First-principles data

formula; symmetry; case; functional; remark; result; observed
Zn4Se3S; R3m; neutral S vacancy, S-rich; DFT-r2SCAN; -; "defect formation energy without geometry optimisation 4.62 eV; Δμ_tot 0.0 μB"; -
RbMnH4; C2/m; -; DFT-r2SCAN; -; Mn atomic magnetic moment μ(Mn) 2.48 μB; -
PtAg; Pmmn; -; mBEEF; -; atomic volume 15.8 Å³ per atom; -
ZrPd6Pt; P4/mmm; -; DFT-r2SCAN; -; "unscreened intraband plasma energy 4.08 eV; minimum unscreened plasma energy over polarizations 3.70 eV; lowest plasmon frequency 8.73 eV; solar absorptance of an opaque sample 38 %; VLT (10 nm film) 14 %; hyperbolic bandwidth 0.00 eV"; -
orthorhombic silicon diarsenide; Pbam; electrons in the conduction band; r2SCAN + spin-orbit coupling; -; "Seebeck coefficient S at T = 900 K and doping concentration 1e+18 cm⁻³ -673 μV/K; Seebeck coefficient S at T = 900 K and doping concentration 1e+19 cm⁻³ -481 μV/K; Seebeck coefficient S at T = 900 K and doping concentration 1e+20 cm⁻³ -292 μV/K; Seebeck coefficient S at T = 900 K and doping concentration 1e+21 cm⁻³ -136 μV/K"; -
RuIr3Ga4; I4/mmm; -; DFT-r2SCAN; -; "average Bader charge of Ru -0.47 e; average Bader charge of Ir -0.95 e; average Bader charge of Ga 0.83 e"; -
Hf4GaGeC2; P-6m2; -; DFT-r2SCAN; -; bulk modulus 157 GPa; -
InGaO3; P6_1; -; DFT-r2SCAN; doubtful; hole eff. mass (directional harmonic avg.) 6.393 mₑ; -
Mg2ZrN2; P-3m1; -1% uniaxial strain along [0001]; DFT-HSE06; -; lowest optical phonon frequency at Γ (imaginary shown as negative) 164.8 cm^-1; -
LaScIr2Ga2; P-3m1; -; DFT-r2SCAN; -; "interband part of Im ε(ω) at a photon energy of 0.5 eV 56; interband part of Im ε(ω) at a photon energy of 0.75 eV 37; interband part of Im ε(ω) at a photon energy of 1 eV 27; interband part of Im ε(ω) at a photon energy of 1.25 eV 26; interband part of Im ε(ω) at a photon energy of 1.5 eV 20; interband part of Im ε(ω) at a photon energy of 2 eV 22"; -
Al2TeS2; I4_1md; -; Slack's formula on r2SCAN's elastic constants; -; lattice thermal conductivity at 300 K from the Slack model 5.34 W/mK; -
BaVO3Cl; Pnma; holes; r2SCAN + spin-orbit coupling; -; "Seebeck coefficient S at T = 600 K and doping concentration 1e+18 cm⁻³ 755 μV/K; Seebeck coefficient S at T = 600 K and doping concentration 1e+19 cm⁻³ 557 μV/K; Seebeck coefficient S at T = 600 K and doping concentration 1e+20 cm⁻³ 358 μV/K; Seebeck coefficient S at T = 600 K and doping concentration 1e+21 cm⁻³ 155 μV/K"; -
BaLaCuTeS2; Cmcm; -; r2SCAN+rVV10 and r2SCAN; -; "Fröhlich coupling constant α for electrons 1.97; polaron binding energy E_pol (electron) 50 meV; electron polaron effective mass 1.1 mₑ; hole Fröhlich coupling constant 2.04; Eb (hole polaron) 51 meV; m_pol (holes) 1.1 mₑ"; -
zinc-blende titanium monocarbide; F-43m; -; DFT-HSE06; -; atomic volume 13.0 Å³ per atom; TiC (Fm-3m): volume = 10.13 Å³/atom (diffraction)
Al3Y3AgCuCd; P-6; -; PET-MAD-S 1.6 (machine-learned potential); -; "Voigt–Reuss–Hill shear modulus 37.16 GPa; Young's modulus (Voigt–Reuss–Hill average) 94.88 GPa; single-crystal elastic constant C11 111.0 GPa; single-crystal elastic constant C12 38.15 GPa; single-crystal elastic constant C13 60.65 GPa; single-crystal elastic constant C33 96.30 GPa"; -
Zr3RuZn2; P4/mmm; -; DFT-r2SCAN; -; atomic volume 18.0 Å³ per atom; -